[r2SCAN] tetragonal YCo₂SiP (space group I4mm, No. 107), C replacing P, 1/5 substitution (remark: doubtful: this method may have relaxed the cell to another structure than the given one): density of states within about 0.4 eV of the Fermi level = 0.457 states/eV per atom, spin polarisation near the Fermi level = 16.21 %, net spin moment of the cell = 6.63 μB, largest spin moment on one atom = 0.829 μB
[r2SCAN+SOC] monoclinic BaTe₂F₁₀ (space group C2/c, No. 15), n-type carriers: Seebeck coefficient at 900 K (doping 1e+18 per cm³) = -725 μV/K, Seebeck coefficient at 900 K (doping 1e+19 per cm³) = -527 μV/K, Seebeck coefficient at 900 K (doping 1e+20 per cm³) = -329 μV/K, Seebeck coefficient at 900 K (doping 1e+21 per cm³) = -137 μV/K
[r2SCAN+rVV10] rhombohedral CsMo₆Te₇ (space group R3̄, No. 148) (remark: metallic, and in good metals electrons carry most of the heat): bulk over shear modulus = 2.75, longitudinal sound speed = 2.76 km/s, transverse sound speed = 1.37 km/s, mean sound speed = 1.53 km/s, Debye temperature = 151 K, minimum lattice thermal conductivity = 0.33 W/(m K)
[LAK] NaInS2 (space group R3m) (remark: doubtful: it includes the strain energy of another functional's geometry): energy of formation = -1.14 eV/atom
[r2SCAN+rVV10] CuSn(NH3)2(OH)6 (space group P-1): hole mass (at 15° from c) = 30 m_e
[r2SCAN] AgP3O9 (space group C2221): bulk modulus = 60 GPa
[PET-MAD-S 1.6 (machine-learned potential)] tetragonal Pt₃AuZn₄ (space group P4/mmm, No. 123): elastic constant C44 = 58.31 GPa, Poisson's ratio (Hill average) = 0.348, longitudinal speed of sound in a polycrystal = 3.823 km/s, transverse speed of sound in a polycrystal = 1.848 km/s, elastic Debye temperature = 253.1 K
[r2SCAN] HfTiCu2 (space group Pmmn): states at Fermi level with spin-orbit coupling = 0.52 per eV per atom, cohesive energy with spin-orbit coupling = 4.72 eV/atom
[RPBE] ThAu2InAl (space group Pnma), (001) surface (remark: relaxed again to an a axis 6% shorter than its try's): adsorption energy of N by RPBE = -1.59 eV
[PBEsol] Sc2FePd (space group P4/mmm): lowest optical phonon at the zone centre (negative if imaginary) = 143.2 cm⁻¹
[r2SCAN shifted to the HSE06 gap] MgPdTeO6 (space group P-31c): refractive index at 589 nm (across c) = 2.40, refractive index at 589 nm (along c) = 2.11
[HSE06] orthorhombic Cs₂RhO₃ (space group Cmcm, No. 63): sizes of the largest moments within atomic spheres (Rh) = 0.44 μB, sizes of the largest moments within atomic spheres (O) = 0.20 μB
[r2SCAN] tetragonal MgCuAu₆ (space group P4/mmm, No. 123): resistivity times mean free path along worst axis = 10.2 ×10⁻¹⁶ Ω m²
[r2SCAN+U] monoclinic Tl₂HgNpBr₈ (space group P2/m, No. 10): mean Bader basin volume (Tl) = 34.1 Å³, mean Bader basin volume (Hg) = 25.6 Å³, mean Bader basin volume (Np) = 19.7 Å³, mean Bader basin volume (Br) = 40.7 Å³
[PBEsol+DMFT] orthorhombic TaNbNi (space group Fmmm, No. 69): largest lasting moment of a d shell in the paramagnet = 0.123 μB, largest instantaneous moment of a d shell = 1.747 μB
[r2SCAN shifted to the HSE06 gap+SOC] monoclinic Na₂TlBiSe₄ (space group P2/m, No. 10): refractive index at 589 nm (perpendicular to the ab plane) = 3.38, refractive index at 589 nm (along a) = 3.63, refractive index at 589 nm (along b) = 3.81
[r2SCAN] orthorhombic Ti₄Bi₂Sb₅As (space group Amm2, No. 38), ε_biax = -2.4% in the (010) plane: lowest optical phonon at the zone centre (negative if imaginary) = 60.76 cm⁻¹
[DSH] rhombohedral K₂ClBr (space group R3̄m, No. 166): calculated smallest direct gap = 7.884 eV
[r2SCAN] Zr₀.₅Hf₀.₅ (space group P6₃/mmc, No. 194), random solid solution: volume = 22.9 Å³/atom
[r2SCAN+U] rhombohedral CuMn₃CrO₈ (space group R3m, No. 160): energy of formation = -1.79 eV/atom
[HSE06] Cd₀.₈₈₆Zn₀.₁₁₄Te (space group F4̄3m, No. 216), random solid solution: calculated band gap with spin-orbit coupling = 1.37 eV, calculated gap bowing = 0.24 eV
[GAM] monoclinic Cu₄Zn₂SiGeSe₆Te₂ (space group Pm, No. 6), +5.4% shear deformation between [010] and [100]: energy relative to the unstrained cell = 6.008 meV/atom, shear stress = 1.427 GPa
[r2SCAN+rVV10 with HSE06 band edges] tetragonal Ba₁₃Sn₈Si₆As₂₂ (space group I4̄2m, No. 121), H interstitial: transition level above valence band (+1/-1) = 0.72 eV, transition level below conduction band (+1/-1) = 0.45 eV
[PBEsol] monoclinic Y₂PbTe₄(001) (space group C2/m, No. 12), 20.4 Å thin film: calculated smallest direct gap = 0.617 eV
[SCAN+rVV10] TiSi3C4 (space group R3m): volume = 11.0 Å³/atom
[r2SCAN with HSE06 band edges] cubic Zn₈Se₇S (space group F4̄3m, No. 216), S interstitial: zero phonon line (electron capture at charge +1) = 2.16 eV, relaxation energy (electron capture at charge +1) = 0.28 eV, mean phonon energy (electron capture at charge +1) = 33 meV, lower bound on the Huang Rhys factor (electron capture at charge +1) = 8.6, classical barrier to nonradiative capture (electron capture at charge +1) = 3.10 eV, emission peak if radiative (electron capture at charge +1) = 1.87 eV
[r2SCAN] tetragonal Ba₂ZnSe₂F₂ (space group P4̄m2, No. 115): mean on site force constant (Ba) = 99 N/m, mean on site force constant (Zn) = 74 N/m, mean on site force constant (Se) = 80 N/m, mean on site force constant (F) = 63 N/m
[r2SCAN+rVV10] monoclinic Cs₅IF₄ (space group C2/m, No. 12): mean Bader charge (Cs) = 0.87 e, mean Bader charge (I) = -0.80 e, mean Bader charge (F) = -0.89 e
[r2SCAN+rVV10] orthorhombic Ba₂MnSe₄ (space group Pnma, No. 62): site moments (Mn) = 3.14 μB
[r2SCAN] monoclinic Y₃Bi₅O₄ (space group C2, No. 5): density of states within about 0.4 eV of the Fermi level = 0.322 states/eV per atom
[r2SCAN+SOC] Mn2VGa (space group Fm-3m): spin magnetisation = 0.93 T; vs expt.: saturation moment per atom 0.45 μB (polycrystal, 5 K, SQUID VSM magnetisation)
[MACE-MPA-0 (machine-learned potential)] orthorhombic Pb₃SnS₄ (space group Cmmm, No. 65): shear modulus (Hill average) = 24.23 GPa, Young's modulus (Hill average) = 62.76 GPa, Poisson's ratio (Hill average) = 0.295, longitudinal speed of sound in a polycrystal = 3.515 km/s, transverse speed of sound in a polycrystal = 1.895 km/s, elastic Debye temperature = 210.7 K